DFT results

crystal	symmetry	case	theory	remark	result	experiment
ordered Sn0.5Si0.5Se	Pmc2_1	(011) face	r2SCAN+rVV10	-	surface energy 0.4 J/m2	-
Ca7Ge6 (calcium germanide)	Pnma	-	r²SCAN	-	plasma frequency 1.28 eV; rms Fermi velocity 1.99 ×10⁵ m/s; resistivity times mean free path 64.2 ×10⁻¹⁶ Ω m²; lowest plasma frequency 0.99 eV; highest plasma frequency 1.55 eV; resistivity times mean free path along best axis 43.6 ×10⁻¹⁶ Ω m²	-
Eu2FeVO6 (europium iron vanadium oxide)	P2_1/c	-	r2SCAN+U	-	magnetisation 0.91 T; spin polarisation at Fermi level 100 %	-
CuNbO3	C2/m	+1.6% biaxial strain in the (001) plane	r²SCAN	-	calculated smallest direct gap 1.201 eV	unstrained CuNbO3 (C2/m): smallest direct gap = 2.09 eV (powder, diffuse reflectance)
Ba2ScTaS6 (barium scandium tantalum sulfide)	P2_1/c	-	r2SCAN with spin–orbit coupling	The undoped crystal's own electrons and holes change the coefficient by 10 μV/K or more up to 10¹⁹ per cm³ at 900 K, and the second set's often at heavier doping and lower temperature too. Those values, of which some even have their sign reversed, hang on the gap, and on giving electrons and holes the same relaxation time. r2SCAN usually makes a gap too narrow. HSE06 gives these bands a gap of 1.47 eV	undoped Seebeck coefficient (best conducting, 600 K) -613 μV/K; undoped Seebeck coefficient (best conducting, 900 K) -448 μV/K; undoped Seebeck coefficient (second, 600 K) -630 μV/K; undoped Seebeck coefficient (second, 900 K) -449 μV/K; undoped Seebeck coefficient (third, 600 K) -580 μV/K; undoped Seebeck coefficient (third, 900 K) -428 μV/K	-
La6Ge2SbTe3	C2/m	-	r2SCAN+rVV10	-	quadrupole coupling size (Sb) 30.0 MHz; highest NQR line (Sb) 8.87 MHz	-
Cs2KCr3H12 (cesium potassium chromium hydride)	Pmna	-	r2SCANh	the magnetic order is undecided	magnetic moment 0.2 μB/atom	-
cesium metaborate (CsBO2)	I4/mcm	-	HSE06	-	calculated least direct gap 6.21 eV	-
AlGa2BP4	R3m	fixed Ga2AlBAs4 cell	PET-OMAD-S (machine-learned potential)	-	lowest optical phonon at the zone centre (negative if imaginary) 69.18 cm⁻¹	-
Sc6AsP2S3	C2/m	-	r²SCAN	-	colour CIELAB (L*) 58; colour CIELAB (a*) -2; colour CIELAB (b*) -7; colour CIELAB (C*) 8	-
GaZn2SbO6	R3	-	r²SCAN	-	rms displacement at 298 K (O, c) 0.080 Å; rms displacement at 298 K (O, perpendicular to c) 0.070 Å	-
TaWV2S8 (tantalum tungsten vanadium sulfide)	Pmm2	antimony on the vanadium site (Sb(V)) (site 1 of 2), 1 out of 4	TM	-	density of states within about 0.4 eV of the Fermi level 0.428 states/eV per atom; spin polarisation near the Fermi level -12.62 %; largest spin moment on one atom 1.033 μB	-